Calculated properties

Task: estimate the GGA-PBEsol result for hexagonal CaO [P6<sub>3</sub>/mmc].
Answer: frequency of the lowest Γ-point optical mode (negative values denote imaginary frequencies) 200.4 cm⁻¹, average linear thermal expansion coefficient at 300 K 9.346 ppm/°C, linear thermal expansion coefficient perpendicular to the c axis at 300 K 7.771 ppm/°C, linear thermal expansivity along c at 300 K 12.49 ppm/°C, heat-capacity-weighted average of the mode Grüneisen parameters at 300 K 1.217 and C<sub>p</sub> at 300 K 42.08 J/(mol K)
Experiment gives CaO (Fm-3m) a linear thermal expansion coefficient of 13 10⁻⁶/K (ceramic, 293 to 1273 K), a linear thermal expansion coefficient of 13.8 10⁻⁶/K (273 to 1973 K) and a heat capacity of 42.8 J/(mol K). Experiment gives CaO (NaCl type, Fm-3m) a linear thermal expansion coefficient of 13.1 10⁻⁶/K (273 to 573 K). Experiment gives CaO (lime, Fm-3m) a Grüneisen parameter of 1.19 (298 K).

Task: estimate the GGA-PBEsol result for orthorhombic ScAlN<sub>2</sub> [Cmmm].
Answer: frequency of the lowest Γ-point optical mode (negative values denote imaginary frequencies) 149.7 cm⁻¹, average linear thermal expansion coefficient at 300 K 10.28 ppm/°C, heat-capacity-weighted average of the mode Grüneisen parameters at 300 K 2.273, C<sub>p</sub> at 300 K 74.64 J/(mol K) and entropy at 298.15 K 59.56 J/(mol K)

Task: estimate the r²SCAN result for cubic AgS<sub>2</sub> [Pa-3].
Answer: frequency of the lowest Γ-point optical mode (negative values denote imaginary frequencies) 67.45 cm⁻¹, average linear thermal expansion coefficient at 300 K 15.54 ppm/°C, heat-capacity-weighted average of the mode Grüneisen parameters at 300 K 1.573, C<sub>p</sub> at 300 K 71.07 J/(mol K) and entropy at 298.15 K 104.73 J/(mol K)

Q: What does GGA-PBEsol give for orthorhombic In<sub>2</sub>AsSb [Pmm2]?
A: The frequency of the lowest Γ-point optical mode (negative values denote imaginary frequencies) is 32.49 cm⁻¹, the average linear thermal expansion coefficient at 300 K is 4.537 ppm/°C, the heat-capacity-weighted average of the mode Grüneisen parameters at 300 K is 0.514, the C<sub>p</sub> at 300 K is 96.24 J/(mol K) and the entropy at 298.15 K is 169.52 J/(mol K).

Q: What does r²SCAN give for orthorhombic MgSO<sub>4</sub> [Pmn2<sub>1</sub>]?
A: The frequency of the lowest Γ-point optical mode (negative values denote imaginary frequencies) is 170.6 cm⁻¹, the average linear thermal expansion coefficient at 300 K is 10.71 ppm/°C, the heat-capacity-weighted average of the mode Grüneisen parameters at 300 K is 1.114, the C<sub>p</sub> at 300 K is 95.88 J/(mol K) and the entropy at 298.15 K is 86.64 J/(mol K).
As measured, MgSO4 (Cmcm) has a linear thermal expansion coefficient of 12.5 10⁻⁶/K (300 K, neutron powder diffraction). As measured, MgSO4 (orthorhombic) has a standard entropy of 91.6 J/(mol K) (298 K). As measured, MgSO4 (phase not stated) has a heat capacity of 96.5 J/(mol K) (298 K).

Task: estimate the PET-OMAD-S (machine-learned potential) result for tetragonal NbTa<sub>3</sub> [P4/mmm].
Answer: frequency of the lowest Γ-point optical mode (negative values denote imaginary frequencies) 81.04 cm⁻¹, average linear thermal expansion coefficient at 300 K 7.993 ppm/°C, heat-capacity-weighted average of the mode Grüneisen parameters at 300 K 1.767, C<sub>p</sub> at 300 K 98.24 J/(mol K) and entropy at 298.15 K 167.60 J/(mol K)

Q: What does r²SCAN give for Au2Ag [Immm]?
A: The frequency of the lowest Γ-point optical mode (negative values denote imaginary frequencies) is 64.49 cm⁻¹, the average linear thermal expansion coefficient at 300 K is 17.75 ppm/°C, the heat-capacity-weighted average of the mode Grüneisen parameters at 300 K is 3.101, the C<sub>p</sub> at 300 K is 77.67 J/(mol K) and the entropy at 298.15 K is 142.29 J/(mol K).

Task: estimate the r²SCAN result for cubic Ca<sub>2</sub>AuBi [Fm-3m].
Answer: frequency of the lowest Γ-point optical mode (negative values denote imaginary frequencies) 32.86 cm⁻¹, average linear thermal expansion coefficient at 300 K 25.48 ppm/°C, heat-capacity-weighted average of the mode Grüneisen parameters at 300 K 2.364, C<sub>p</sub> at 300 K 102.60 J/(mol K) and entropy at 298.15 K 197.08 J/(mol K)

Task: estimate the r²SCAN result for tetragonal TiTe<sub>4</sub> [P4/mcc].
Answer: frequency of the lowest Γ-point optical mode (negative values denote imaginary frequencies) 58.57 cm⁻¹, average linear thermal expansion coefficient at 300 K 15.30 ppm/°C, heat-capacity-weighted average of the mode Grüneisen parameters at 300 K 1.024, C<sub>p</sub> at 300 K 123.40 J/(mol K) and entropy at 298.15 K 210.05 J/(mol K)

Task: estimate the GGA-PBEsol result for BiGaO3 [R3c].
Answer: frequency of the lowest Γ-point optical mode (negative values denote imaginary frequencies) 88.95 cm⁻¹, average linear thermal expansion coefficient at 300 K 8.834 ppm/°C, heat-capacity-weighted average of the mode Grüneisen parameters at 300 K 1.114, C<sub>p</sub> at 300 K 103.55 J/(mol K) and entropy at 298.15 K 118.20 J/(mol K)

Task: estimate the r²SCAN result for tetragonal Ag<sub>3</sub>Cu [P4/mmm].
Answer: frequency of the lowest Γ-point optical mode (negative values denote imaginary frequencies) 81.76 cm⁻¹, average linear thermal expansion coefficient at 300 K 19.15 ppm/°C, heat-capacity-weighted average of the mode Grüneisen parameters at 300 K 2.549, C<sub>p</sub> at 300 K 101.84 J/(mol K) and entropy at 298.15 K 165.08 J/(mol K)

Q: What does PET-OMAD-S (machine-learned potential) give for hexagonal YZrB<sub>4</sub> [P6/mmm]?
A: The frequency of the lowest Γ-point optical mode (negative values denote imaginary frequencies) is 182.1 cm⁻¹, the average linear thermal expansion coefficient at 300 K is 4.422 ppm/°C, the linear thermal expansion coefficient perpendicular to the c axis at 300 K is 2.300 ppm/°C, the linear thermal expansivity along c at 300 K is 8.664 ppm/°C, the heat-capacity-weighted average of the mode Grüneisen parameters at 300 K is 0.989 and the C<sub>p</sub> at 300 K is 103.14 J/(mol K).

Q: What does PET-OMAD-S (machine-learned potential) give for orthorhombic MgCdSeTe [I2<sub>1</sub>2<sub>1</sub>2<sub>1</sub>]?
A: The frequency of the lowest Γ-point optical mode (negative values denote imaginary frequencies) is 40.29 cm⁻¹, the average linear thermal expansion coefficient at 300 K is 2.941 ppm/°C, the heat-capacity-weighted average of the mode Grüneisen parameters at 300 K is 0.284, the C<sub>p</sub> at 300 K is 95.16 J/(mol K) and the entropy at 298.15 K is 166.92 J/(mol K).

Task: estimate the PET-OMAD-S (machine-learned potential) result for ZrPd2In [Fm-3m].
Answer: frequency of the lowest Γ-point optical mode (negative values denote imaginary frequencies) 83.88 cm⁻¹, average linear thermal expansion coefficient at 300 K 14.47 ppm/°C, heat-capacity-weighted average of the mode Grüneisen parameters at 300 K 2.670, C<sub>p</sub> at 300 K 100.28 J/(mol K) and entropy at 298.15 K 170.60 J/(mol K)

Task: estimate the GGA-PBEsol result for tetragonal HfNbC<sub>2</sub> [P4/mmm].
Answer: frequency of the lowest Γ-point optical mode (negative values denote imaginary frequencies) 192.6 cm⁻¹, average linear thermal expansion coefficient at 300 K 5.599 ppm/°C, linear thermal expansion coefficient perpendicular to the c axis at 300 K 5.715 ppm/°C, linear thermal expansivity along c at 300 K 5.367 ppm/°C, heat-capacity-weighted average of the mode Grüneisen parameters at 300 K 1.802 and C<sub>p</sub> at 300 K 75.44 J/(mol K)

Task: estimate the r²SCAN result for Sc2O2Se [P-3m1].
Answer: frequency of the lowest Γ-point optical mode (negative values denote imaginary frequencies) 149.8 cm⁻¹, average linear thermal expansion coefficient at 300 K 9.374 ppm/°C, linear thermal expansion coefficient perpendicular to the c axis at 300 K 9.231 ppm/°C, linear thermal expansivity along c at 300 K 9.660 ppm/°C, heat-capacity-weighted average of the mode Grüneisen parameters at 300 K 1.629 and C<sub>p</sub> at 300 K 104.25 J/(mol K)

Q: What does GGA-PBEsol give for orthorhombic AgAl<sub>3</sub> [Cmcm]?
A: The frequency of the lowest Γ-point optical mode (negative values denote imaginary frequencies) is 70.70 cm⁻¹, the average linear thermal expansion coefficient at 300 K is 19.72 ppm/°C, the heat-capacity-weighted average of the mode Grüneisen parameters at 300 K is 2.272, the C<sub>p</sub> at 300 K is 97.76 J/(mol K) and the entropy at 298.15 K is 131.28 J/(mol K).

Task: estimate the PET-OMAD-S (machine-learned potential) result for rhombohedral ScAlO<sub>3</sub> [R3c].
Answer: frequency of the lowest Γ-point optical mode (negative values denote imaginary frequencies) 236.2 cm⁻¹, average linear thermal expansion coefficient at 300 K 5.436 ppm/°C, heat-capacity-weighted average of the mode Grüneisen parameters at 300 K 0.952, C<sub>p</sub> at 300 K 89.75 J/(mol K) and entropy at 298.15 K 70.00 J/(mol K)
As measured, ScAlO3 (Pnma) has a linear thermal expansion coefficient of 9 10⁻⁶/K (283 to 1373 K, high-temperature X-ray powder diffraction).

Task: estimate the PET-OMAD-S (machine-learned potential) result for CdSnPSb [I212121].
Answer: frequency of the lowest Γ-point optical mode (negative values denote imaginary frequencies) 42.91 cm⁻¹, average linear thermal expansion coefficient at 300 K 1.419 ppm/°C, heat-capacity-weighted average of the mode Grüneisen parameters at 300 K 0.156, C<sub>p</sub> at 300 K 94.28 J/(mol K) and entropy at 298.15 K 160.04 J/(mol K)

Task: estimate the PET-OMAD-S (machine-learned potential) result for PdNiIn2 [Fm-3m].
Answer: frequency of the lowest Γ-point optical mode (negative values denote imaginary frequencies) 96.68 cm⁻¹, average linear thermal expansion coefficient at 300 K 18.15 ppm/°C, heat-capacity-weighted average of the mode Grüneisen parameters at 300 K 2.784, C<sub>p</sub> at 300 K 101.32 J/(mol K) and entropy at 298.15 K 168.64 J/(mol K)

Q: What does r²SCAN give for tetragonal Mg<sub>2</sub>Y [I4/mmm]?
A: The frequency of the lowest Γ-point optical mode (negative values denote imaginary frequencies) is 160.9 cm⁻¹, the average linear thermal expansion coefficient at 300 K is 15.35 ppm/°C, the heat-capacity-weighted average of the mode Grüneisen parameters at 300 K is 1.230, the C<sub>p</sub> at 300 K is 73.86 J/(mol K) and the entropy at 298.15 K is 105.54 J/(mol K).

Task: estimate the PET-OMAD-S (machine-learned potential) result for tetragonal La<sub>2</sub>AsS [P4/mmm].
Answer: frequency of the lowest Γ-point optical mode (negative values denote imaginary frequencies) 64.73 cm⁻¹, average linear thermal expansion coefficient at 300 K 10.78 ppm/°C, linear thermal expansion coefficient perpendicular to the c axis at 300 K 10.91 ppm/°C, linear thermal expansivity along c at 300 K 10.53 ppm/°C, heat-capacity-weighted average of the mode Grüneisen parameters at 300 K 1.578 and C<sub>p</sub> at 300 K 97.72 J/(mol K)

Task: estimate the r²SCAN result for monoclinic ZrSnO<sub>4</sub> [P2<sub>1</sub>/c].
Answer: frequency of the lowest Γ-point optical mode (negative values denote imaginary frequencies) 98.93 cm⁻¹, average linear thermal expansion coefficient at 300 K 2.771 ppm/°C, heat-capacity-weighted average of the mode Grüneisen parameters at 300 K 0.686, C<sub>p</sub> at 300 K 113.88 J/(mol K) and entropy at 298.15 K 109.68 J/(mol K)

Q: What does PET-OMAD-S (machine-learned potential) give for rhombohedral K<sub>4</sub>CdAs<sub>2</sub> [R-3m]?
A: The frequency of the lowest Γ-point optical mode (negative values denote imaginary frequencies) is 35.14 cm⁻¹, the average linear thermal expansion coefficient at 300 K is 32.32 ppm/°C, the linear thermal expansion coefficient perpendicular to the c axis at 300 K is 4.836 ppm/°C, the linear thermal expansivity along c at 300 K is 87.28 ppm/°C, the heat-capacity-weighted average of the mode Grüneisen parameters at 300 K is 1.328 and the C<sub>p</sub> at 300 K is 177.24 J/(mol K).